Simulation summary

orthorhombic Ba₂ZnSnSe₅ (Cmc2₁, no. 36); r2SCAN+rVV10; mean net atomic charge of Ba from Bader analysis: 1.45 e; mean net atomic charge of Zn from Bader analysis: 0.78 e; mean net atomic charge of Sn from Bader analysis: 1.36 e; mean net atomic charge of Se from Bader analysis: -1.01 e
hexagonal NbB₂, (101̄0)-plane biaxial strain: +2.4%; HSE12s; calculated E_g: 0.0 eV [lab value: unstrained NbB2 (P6/mmm): band gap 0 eV (a metal, no gap)]
TiTaFe2 (P4/mmm); r2SCAN; volume-normalised absorption cross-section of a small spherical particle in water over 400–700 nm: 10 μm²/μm³; volume-normalised absorption cross-section of a small spherical particle in water over 700–1350 nm: 4.4 μm²/μm³
triclinic MgCdZnS₃ (P1, no. 1), cell parameters taken from MgCdZnSe₃; PBEsol (remark: without LO-TO splitting); top zone-centre optical mode: 268 1/cm
F-43m BAs(111)B on P-3m1 Pr2O2S(0001); r2SCAN+rVV10; W_sep: 1.15 J/m^2; shortest interatomic distance across the interface: 1.33 Å; potential step due to the interface dipole: 2.42 eV
trigonal CmCuZnP₂ (P3m1, no. 156); r2SCAN; mean atomic volume: 18 Å3/atom
tetragonal Sr₅TeSe₄ (I4/m, no. 87), for T = 600 K; r2SCAN+rVV10; cubic force at classical thermal amplitudes (% of harmonic): 26; percentage share of four-phonon interactions in the scattering of heat-conducting phonons: 20; coherences' conductivity κ_C as a percentage of total lattice thermal conductivity: 8
hexagonal CrZn₅ (P6̄2m, no. 189); r2SCAN; local magnetic moment on Cr: 3.67 Bohr magnetons
bulk Janus 3R-MoSeS; r2SCAN+rVV10 with HSE06 band edges; p-type pinning level above the valence band edge: -1.34 eV; depth of the n-type pinning level below E_C: -0.76 eV
SrCaCuSb2 (Cmc21); r2SCAN+rVV10; ΔH_f: -0.9 eV atom⁻¹
monoclinic Pd₈GeP₂ (C2/m, no. 12); r2SCAN; bulk resistivity times mean free path along the axis where the product is largest: 20.6 ×10⁻¹⁶ Ω m²
triclinic PdSe₂Br₆ (P1̄, no. 2); r2SCAN+rVV10; energy above hull (E_hull): 4 meV/atom; cohesive energy per atom: 2.32 eV atom⁻¹; mass per unit volume: 4.55 g cm⁻³